When Sr8MgCu2 (C2/m) is calculated with r²SCAN, the Drude plasma frequency is 2.13 eV, the root-mean-square Fermi velocity is 2.88 ×10⁵ m/s, the ρλ is 34.4 ×10⁻¹⁶ Ω m², the min. plasma freq. is 1.79 eV, the largest principal plasma frequency is 2.34 eV and the ρ0λ along the best axis is 28.8 ×10⁻¹⁶ Ω m².
When ZrSc2Fe3Pt6 (C2/m) is calculated with PBEsol, the mixing enthalpy with respect to P4/mmm ScFePt2 and P4/mmm ZrFePt2 is -4.747 meV per atom, the Poisson's ratio (Hill) is 0.293, the polycrystalline longitudinal elastic wave velocity vl is 4.873 km/s, the shear sound speed (polycrystalline) is 2.637 km/s and the θD^el is 355.7 K.
When H in an interstitial position (H_i) in BiRhSe (P213) is calculated with HSE06, the (+1/0) level relative to the valence band maximum is 0.68 eV and the (+1/0) level's depth below the conduction band minimum is 0.02 eV.
We ran r²SCAN on La2CuInS5 (Cmc21) and found that its enthalpy of formation is -1.66 eV/atom.
We ran r²SCAN+U on Th2PuO6 (P-3m1) and found that its magnitude of ms(Pu) with SOC is 3.52 μ_B and its total spin magnetization with SOC is 3.86 μB per formula unit.
When CuGeTeO6 (C2/c) is calculated with r²SCAN, the bulk modulus B0 is 126 GPa.
We ran r²SCAN on Au2Sb (C2/m) and found that its mean atomic volume is 21.9 Å3/atom.
When Sc5Ni4Al (P4/mmm) is calculated with r²SCAN, the electronic DOS at the Fermi energy is 0.63 per eV per atom.
When R-3m RbLaO2(10-14) on F-43m GaP(100), fit 2 is calculated with r²SCAN+rVV10 with HSE06 band edges, the ΔEv (film relative to the substrate) is -2.49 eV and the ΔEc (film relative to the substrate) is 0.0476 eV.
When TiRhSi2 (Pnma) is calculated with r²SCAN, the titanium 3d density of states at the Fermi energy per eV per titanium atom is 1.24, the rhodium 4d density of states at the Fermi energy per eV per rhodium atom is 0.25 and the silicon 3p density of states at the Fermi energy per eV per silicon atom is 0.10.
We ran r²SCAN+rVV10 on Ra4PbSe5 (I4) and found that its electron occupation of the 6s subshell per lead atom is 1.9, its mean energy of the filled lead 6s states measured from the valence band edge is -6.69 eV, its electron occupation of the 6p subshell per lead atom is 1.7, its electron occupation of the 4p subshell per selenium atom is 5.3 and its mean energy of the filled selenium 4p states measured from the valence band edge is -0.85 eV.
We ran r²SCAN on Zr2PtSi (Amm2) and found that its unscreened free-carrier plasma energy ħω_p is 3.94 eV, its minimum Drude plasma frequency over polarization directions is 2.87 eV, its lowest bulk plasmon energy is 16.74 eV, its solar absorptance of an opaque sample is 44 %, its T_lum (film thickness 10 nm) is 24 % and its spectral width of the hyperbolic regime is 0.00 eV.
When CdPb3Zn2O6 (Cmm2) (in the CdSn3Zn2O6 lattice) is calculated with r²SCAN+rVV10, the theoretical bandgap energy is 0.24 eV.
When Cl on O's site in SrMoO4 (P21/c) (site 4e at 0.34 0.6 0.01) is calculated with HSE06, the (+1/0) level relative to the valence band maximum is 3.88 eV and the (+1/0) level's depth below the conduction band minimum is 1.86 eV.
When Ag3Au12In (P-6m2) is calculated with r²SCAN, the bulk resistivity times mean free path along the axis where the product is largest is 12.0 ×10⁻¹⁶ Ω m².
When a missing Te atom (v_Te) in Ga2Te5 (Cmc21) (4a position (0, 0.14, 0.57), optimal growth conditions for forming this defect) is calculated with r²SCAN+rVV10 with HSE06 band edges (remark: further charges may be stable), the defect formation energy ΔHD,q (q = +2, EF = EV) is 1.17 eV, the defect formation energy ΔHD,q (q = 0, EF = EV) is 1.14 eV, the defect formation energy ΔHD,q (q = -1, EF = EV) is 2.26 eV and the defect formation energy ΔHD,q (q = -2, EF = EV) is 3.20 eV.
We ran r²SCAN on ErNiGe3 (Cmmm) and found that its bulk resistivity times mean free path along the axis where the product is largest is 51.7 ×10⁻¹⁶ Ω m².
We ran r²SCAN on Fe3Ir4Al8 (Pm-3m) and found that its electronic DOS at the Fermi energy is 0.34 per eV per atom.
We ran r²SCAN+rVV10 on amorphous H50B20N18C12 at 2.376 g/cm³ (remark: a learned potential made the glass) and found that its Young modulus is 290 GPa, its average coordination number Z is 3.91, its mean bond length is 1.533 Å, its ΔEf is -0.135 eV/atom and its pressure P is 39 GPa.
When La6MnTe2 (P-62m) is calculated with r²SCAN+rVV10, the normalized volume derivative of the magnetic moment, (V/M)(dM/dV) is 1.83 and the B is 40.5 GPa.
We ran CCSD(T) embedded in RPA+ on O hopping between interstitial positions in orthorhombic YF3 (q = 0) (remark: In earlier runs, with structures that HSE06 relaxed itself, its barrier was 0.74 eV, so r2SCAN's may not suit this or the later methods; this method missed its lab check) and found that its 3D migration barrier is 0.94 eV.
When K2PdS2 (Immm) (for T = 600 K) is calculated with r²SCAN, the 3rd-order/2nd-order force ratio in percent for thermal displacements with classical statistics is 30, the four-phonon percentage of the total scattering rate of heat-carrying phonons is 22 and the percentage contribution of tunneling to thermal conductivity is 9.
Measurements on Mg3(BO3)F3 (P63/m) find a volume of 10.41 Å³/atom (diffraction). When Mg3(BO3)F3 (P63/m) is calculated with r²SCAN+rVV10, the mean atomic volume is 10.3 Å3/atom.
We ran r²SCAN on Sr2IrPt3Ga4 (P-4m2) and found that its 450 nm reflectance is 55 %, its 550 nm reflectance is 62 %, its 633 nm reflectance is 61 % and its 650 nm reflectance is 61 %.
When Zr2ON2 (Cc) is calculated with r²SCAN, the ΔE_hull is 84 meV per atom, the E_coh is 7.08 eV/atom and the theoretical density is 5.83 g/cm3.
When Ba2LaSnS5 (Cmc21) is calculated with HSE06 + spin-orbit coupling, the thermopower S (undoped, T = 300 K) is 4 μV K⁻¹, the thermopower S (undoped, T = 600 K) is 3 μV K⁻¹ and the thermopower S (undoped, T = 900 K) is 4 μV K⁻¹.
We ran r²SCAN+rVV10 on C26H24Cl2CoN8O10S2 (P-1) and found that its S NQCC (absolute value) is 24.9 MHz, its highest ν_NQR(S) is 12.9 MHz, its electric field gradient (EFG) Vzz at chlorine nuclei is 1.13 ×10²¹ V/m², its EFG asymmetry (Cl) is 0.23, its Cl NQCC (absolute value) is 2.22 MHz and its highest ν_NQR(Cl) is 1.12 MHz.
We ran r²SCAN on Pt4GaGe (P4/mmm) and found that its electronic DOS at the Fermi energy is 0.14 per eV per atom.
In experiments on ZrSi2 (Cmcm), the volume is 16.79 Å³/atom (diffraction). When C49 ZrSi2 is calculated with PBE, the mean atomic volume is 16.8 Å3/atom.
We ran r²SCAN with HSE06 band edges on B vacancy in BaBi2B4O10 (P21/c) (site 4e at 0.2 0.13 0.66, in the growth that favours it most) (remark: further charges may be stable) and found that its defect formation energy ΔHD,q (q = -3, EF = EV) is 9.70 eV.
We ran LDA on ZrNi2In5 (I4/mmm) (+1.5% isotropic strain within the (001) plane) and found that its theoretical bandgap energy is 0.00 eV.
When Eu(SH)Br (P63mc) is calculated with r²SCAN+rVV10, the Js is 0.79 T.